Simulation summary

Q: What does r2SCAN+D3(BJ) give for H2InI5 (P1)?
A: The V/N is 36.3 Å³/atom.

Task: estimate the PET-OMat-S+D3(BJ) (machine-learned potential) result for chalcopyrite P₂SiZn (under biaxial strain of -0.8% in the (001) plane).
Answer: V/N 18.5 Å³/atom

Task: estimate the HSE12s result for titanium tungsten boride (Ti₂WB₂) (#127).
Answer: V/N 11.4 Å³/atom

Q: What does r2SCAN+rVV10 give for As₂NiS₄ (#62)?
A: The V/N is 20.6 Å³/atom.

Q: What does r²SCAN give for the Mo-Cr-Ni compound MoCrNi₂ (#123)?
A: The V/N is 12.2 Å³/atom.

Q: What does r²SCAN give for cobalt thorium telluride (CoTh₃Te₂) (#63)?
A: The V/N is 26.7 Å³/atom.

Task: estimate the rev-vdW-DF2 result for Cd4S3Se (Pmm2).
Answer: V/N 22.8 Å³/atom

Q: What does r²SCAN give for the La-Co-Ga compound La₃Co₂Ga₃ (#63) (ISPIN = 1)?
A: The V/N is 21.2 Å³/atom.

Q: What does HSE give for Ti2GaC (R3m) (+2% uniaxial strain along [1-100])?
A: The V/N is 13.7 Å³/atom.

Task: estimate the r²SCAN result for LaOSbZn (#166).
Answer: V/N 22.1 Å³/atom

Task: estimate the DFT-LDA result for Ge₃Pb₄Si (#160).
Answer: V/N 29.1 Å³/atom

Task: estimate the r²SCAN result for the Pd-Pt-Ag compound Pd₃Pt₂Ag₃ (#71).
Answer: V/N 15.8 Å³/atom

Q: What does r²SCAN give for Al₂BCu₄InS₈ (#5) (under biaxial strain of +1% in the (001) plane)?
A: The V/N is 18.1 Å³/atom.

Task: estimate the r2SCANh result for calcium yttrium hydride (CaY₂H₆) (#71).
Answer: V/N 12.1 Å³/atom

Task: estimate the r2SCAN+rVV10 result for the Ba-Cu compound Ba₂Cu (#139).
Answer: V/N 39.0 Å³/atom

Task: estimate the r2SCAN+rVV10 result for silver platinum selenide (Ag₄PtSe₃) (#15).
Answer: V/N 19.6 Å³/atom

As measured, O5PV (Pnma) has a volume of 11.87 Å³/atom (diffraction).
Q: What does r2SCAN+rVV10 give for O₅PV (#85)?
A: The V/N is 10.9 Å³/atom.

Q: What does PET-OMat-S (machine-learned potential) give for palladium aluminum telluride (PdAlTe₄) (#2)?
A: The V/N is 26.3 Å³/atom.

Q: What does PET-OMat-S (machine-learned potential) give for the Cr-Mn-Pd compound CrMn₂Pd (#225)?
A: The V/N is 14.3 Å³/atom.

Task: estimate the PET-OMat-S+D3(BJ) (machine-learned potential) result for Ag₃PSe₄ (#31) (under biaxial strain of -3% in the (001) plane).
Answer: V/N 22.9 Å³/atom

Task: estimate the r²SCAN result for SrCaO2 (P4/mmm) (1 + 1 superlattice).
Answer: V/N 15.7 Å³/atom

As measured, K2O4S (Pnma) has a volume of 15.22 Å³/atom (100 K, diffraction).
Task: estimate the HSE06+D3 result for orthorhombic K₂O₄S.
Answer: V/N 14.9 Å³/atom

Task: estimate the r²SCAN result for Al₂As₄In₃N (#160).
Answer: V/N 23.3 Å³/atom

Task: estimate the r2SCAN+rVV10 result for cesium rubidium yttrium bromide (Cs₂RbYBr₆) (#14).
Answer: V/N 40.3 Å³/atom